Simulation summary

## Co5CuAg6 in Cmmm
SevenNet-0 (machine-learned potential) results
shear modulus (Hill average): 31.18 GPa
Young's modulus (Hill average): 85.52 GPa
Poisson's ratio (Hill average): 0.371
longitudinal speed of sound in a polycrystal: 4.019 km/s
transverse speed of sound in a polycrystal: 1.817 km/s
elastic Debye temperature: 248.8 K

## HgAl8 in I4/mmm
PET-MAD-S 1.6 (machine-learned potential) results
shear modulus (Hill average): 24.59 GPa
Young's modulus (Hill average): 66.98 GPa
elastic constant C11: 109.3 GPa
elastic constant C12: 65.86 GPa
elastic constant C13: 64.88 GPa
elastic constant C33: 117.3 GPa

## Sr3Hg2P4 in C2/m
PET-MAD-S 1.6 (machine-learned potential) results
shear modulus (Hill average): 28.48 GPa
Young's modulus (Hill average): 71.86 GPa
Poisson's ratio (Hill average): 0.262
longitudinal speed of sound in a polycrystal: 3.873 km/s
transverse speed of sound in a polycrystal: 2.201 km/s
elastic Debye temperature: 250.0 K

## Zn2Mg3S4Se in R3m
SevenNet-0 (machine-learned potential) results
shear modulus (Hill average): 23.43 GPa
Young's modulus (Hill average): 61.75 GPa
elastic constant C11: 93.54 GPa
elastic constant C12: 40.25 GPa
elastic constant C13: 34.49 GPa
elastic constant C33: 102.7 GPa

## Zr6SnBi2 in P-62m
PET-OMat-S (machine-learned potential) results
shear modulus (Hill average): 35.24 GPa
Young's modulus (Hill average): 94.51 GPa
elastic constant C11: 152.7 GPa
elastic constant C12: 82.33 GPa
elastic constant C13: 80.68 GPa
elastic constant C33: 111.7 GPa

## CaLaNi2As2 in P-3m1
PET-OMat-S (machine-learned potential) results
shear modulus (Hill average): 36.72 GPa
Young's modulus (Hill average): 95.36 GPa
elastic constant C11: 150.2 GPa
elastic constant C12: 79.49 GPa
elastic constant C13: 42.11 GPa
elastic constant C33: 106.6 GPa

## Sc3NiAl5 in P-62m
SevenNet-0 (machine-learned potential) results
shear modulus (Hill average): 35.30 GPa
Young's modulus (Hill average): 93.89 GPa
elastic constant C11: 137.6 GPa
elastic constant C12: 74.50 GPa
elastic constant C13: 71.26 GPa
elastic constant C33: 120.7 GPa

## Cd2Hg2ZnS5 in R3m
PET-OMat-S (machine-learned potential) results
shear modulus (Hill average): 18.33 GPa
Young's modulus (Hill average): 49.35 GPa
elastic constant C11: 80.99 GPa
elastic constant C12: 39.42 GPa
elastic constant C13: 36.85 GPa
elastic constant C33: 93.51 GPa

## BaMg2S3 in Immm
MACE-MPA-0 (machine-learned potential) results
shear modulus (Hill average): 29.87 GPa
Young's modulus (Hill average): 75.45 GPa
Poisson's ratio (Hill average): 0.263
longitudinal speed of sound in a polycrystal: 5.306 km/s
transverse speed of sound in a polycrystal: 3.009 km/s
elastic Debye temperature: 346.9 K

## ordered GaP0.8Sb0.2 in I-4m2
PET-OMAD-S (machine-learned potential) results
shear modulus (Hill average): 38.67 GPa
Young's modulus (Hill average): 98.22 GPa
elastic constant C11: 127.1 GPa
elastic constant C12: 33.34 GPa
elastic constant C13: 52.87 GPa
elastic constant C33: 108.0 GPa

## ZnCdH4F8 in F222
SevenNet-0+D3(BJ) (machine-learned potential) results
shear modulus (Hill average): 21.02 GPa
Young's modulus (Hill average): 57.46 GPa
Poisson's ratio (Hill average): 0.367
longitudinal speed of sound in a polycrystal: 4.910 km/s
transverse speed of sound in a polycrystal: 2.253 km/s
elastic Debye temperature: 356.1 K

## MgMn3SSe3 in P3m1, on the lattice of MgZn3SSe3
PET-OMat-S (machine-learned potential) results
shear modulus (Hill average): 11.23 GPa
Young's modulus (Hill average): 31.68 GPa
elastic constant C11: 75.00 GPa
elastic constant C12: 50.97 GPa
elastic constant C13: 49.27 GPa
elastic constant C33: 86.54 GPa

## ZrNb3C3 in R3m
MACE-MPA-0 (machine-learned potential) results
shear modulus (Hill average): 50.24 GPa
Young's modulus (Hill average): 140.3 GPa
elastic constant C11: 408.7 GPa
elastic constant C12: 157.1 GPa
elastic constant C13: 142.4 GPa
elastic constant C33: 342.1 GPa

## ordered Mg0.5Cd0.5 in Pmma
MACE-MPA-0 (machine-learned potential) results
shear modulus (Hill average): 16.27 GPa
Young's modulus (Hill average): 42.79 GPa
Poisson's ratio (Hill average): 0.315
longitudinal speed of sound in a polycrystal: 3.378 km/s
transverse speed of sound in a polycrystal: 1.756 km/s
elastic Debye temperature: 210.4 K

## Ga6AlP6As in R3m
SevenNet-0+D3(BJ) (machine-learned potential) results
shear modulus (Hill average): 28.02 GPa
Young's modulus (Hill average): 75.04 GPa
elastic constant C11: 116.2 GPa
elastic constant C12: 58.44 GPa
elastic constant C13: 55.02 GPa
elastic constant C33: 131.3 GPa

## InGa2AlP4 in P-42m
r2SCAN results
shear modulus (Hill average): 49.33 GPa
Young's modulus (Hill average): 123.7 GPa
elastic constant C11: 128.3 GPa
elastic constant C12: 60.41 GPa
elastic constant C13: 60.88 GPa

## YNbSn in P4/nmm
PET-MAD-S 1.6 (machine-learned potential) results
remark: doubtful: the cell is unstable against strain in DFT
shear modulus (Hill average): 22.96 GPa
Young's modulus (Hill average): 62.64 GPa
elastic constant C11: 92.97 GPa
elastic constant C12: 92.38 GPa
elastic constant C13: 43.37 GPa
elastic constant C33: 147.7 GPa

## NiO in P42/mmc
r2SCAN results
shear modulus (Hill average): 62.96 GPa
Young's modulus (Hill average): 172.1 GPa
elastic constant C11: 328.7 GPa
elastic constant C12: 94.64 GPa
elastic constant C13: 166.4 GPa
elastic constant C33: 495.2 GPa
lab value: NiO (Fm-3m): shear modulus 90.77 GPa (single crystal, 298 K), Young's modulus 231.9 GPa (single crystal, 298 K)

## HgWO4 in I41/a
r2SCAN results
remark: doubtful: the cell is unstable against strain in DFT
shear modulus (Hill average): 10.47 GPa
Young's modulus (Hill average): 30.36 GPa
elastic constant C11: 134.1 GPa
elastic constant C12: 83.69 GPa
elastic constant C13: 83.55 GPa
elastic constant C33: 128.3 GPa

## SiGe3N4O2 in P1
SevenNet-0 (machine-learned potential) results
shear modulus (Hill average): 59.98 GPa
Young's modulus (Hill average): 145.2 GPa
highest zone-centre vibration of the computed cell: 925.0 cm⁻¹
energy of mixing from Si2N2O and Ge2N2O in the Cmc21 structure: 2.006 meV/atom
Poisson's ratio (Hill average): 0.211
longitudinal speed of sound in a polycrystal: 6.361 km/s

## ScAgSe2 in P3m1
PET-OMat-S (machine-learned potential) results
shear modulus (Hill average): 17.26 GPa
Young's modulus (Hill average): 47.13 GPa
elastic constant C11: 83.82 GPa
elastic constant C12: 38.56 GPa
elastic constant C13: 47.27 GPa
elastic constant C33: 92.94 GPa

## Sr3SnTe4 in Pmm2
PET-OMat-S (machine-learned potential) results
shear modulus (Hill average): 18.01 GPa
Young's modulus (Hill average): 45.17 GPa
Poisson's ratio (Hill average): 0.254
longitudinal speed of sound in a polycrystal: 3.310 km/s
transverse speed of sound in a polycrystal: 1.900 km/s
elastic Debye temperature: 188.4 K

## HfMoZr4N6 in Pm
MACE-MPA-0 (machine-learned potential) results
shear modulus (Hill average): 113.8 GPa
Young's modulus (Hill average): 297.2 GPa
highest zone-centre vibration of the computed cell: 485.6 cm⁻¹
Poisson's ratio (Hill average): 0.305
longitudinal speed of sound in a polycrystal: 6.943 km/s
transverse speed of sound in a polycrystal: 3.675 km/s

## Ba4SbBiO in I4mm
PET-OMAD-S (machine-learned potential) results
shear modulus (Hill average): 16.76 GPa
Young's modulus (Hill average): 42.51 GPa
elastic constant C11: 54.50 GPa
elastic constant C12: 25.60 GPa
elastic constant C13: 16.73 GPa
elastic constant C33: 49.79 GPa

## FePt2Ag in P4/mmm
EAM (force field) results
shear modulus (Hill average): 50.83 GPa
Young's modulus (Hill average): 139.2 GPa
elastic constant C11: 303.7 GPa
elastic constant C12: 128.6 GPa
elastic constant C13: 155.1 GPa
elastic constant C33: 173.9 GPa

## MgSn4Te5 in I4/m
r2SCAN results
shear modulus (Hill average): 27.07 GPa
Young's modulus (Hill average): 67.27 GPa
elastic constant C11: 103.2 GPa
elastic constant C12: 22.97 GPa
elastic constant C13: 7.53 GPa

## Ba4CuZn in P4/mmm
PET-OMat-S (machine-learned potential) results
shear modulus (Hill average): 8.83 GPa
Young's modulus (Hill average): 21.98 GPa
elastic constant C11: 32.78 GPa
elastic constant C12: 7.85 GPa
elastic constant C13: 6.18 GPa
elastic constant C33: 24.88 GPa

## La4Bi3Te in P2/c
PET-OMAD-S (machine-learned potential) results
remark: doubtful: it relaxed to a cell whose proportions differ from the given one's by over 8%
shear modulus (Hill average): 21.01 GPa
Young's modulus (Hill average): 54.75 GPa
highest zone-centre vibration of the computed cell: 122.5 cm⁻¹
energy relative to the I4/mmm order: -2.711 meV/atom
Poisson's ratio (Hill average): 0.303
longitudinal speed of sound in a polycrystal: 3.091 km/s

## ordered MgSe0.5Te0.5 in I-42d
PET-OMat-S (machine-learned potential) results
shear modulus (Hill average): 13.62 GPa
Young's modulus (Hill average): 36.73 GPa
elastic constant C11: 50.97 GPa
elastic constant C12: 34.67 GPa
elastic constant C13: 35.15 GPa
elastic constant C33: 51.89 GPa

## Ti2AgAl3 in R-3m
EAM (force field) results
remark: doubtful: it relaxed to a cell whose proportions differ from the given one's by over 8%
shear modulus (Hill average): 26.99 GPa
Young's modulus (Hill average): 72.96 GPa
elastic constant C11: 113.3 GPa
elastic constant C12: 65.48 GPa
elastic constant C13: 63.70 GPa
elastic constant C33: 126.6 GPa

## ordered Sn0.5Ge0.125Si0.375 in R3m
GFN1-xTB (tight binding) results
shear modulus (Hill average): 15.11 GPa
Young's modulus (Hill average): 40.46 GPa
elastic constant C11: 53.36 GPa
elastic constant C12: 25.52 GPa
elastic constant C13: 36.07 GPa
elastic constant C33: 99.98 GPa

## HfCo2B2 in I4/mmm
MACE-MPA-0 (machine-learned potential) results
shear modulus (Hill average): 157.6 GPa
Young's modulus (Hill average): 391.7 GPa
elastic constant C11: 436.3 GPa
elastic constant C12: 180.8 GPa
elastic constant C13: 177.2 GPa
elastic constant C33: 356.1 GPa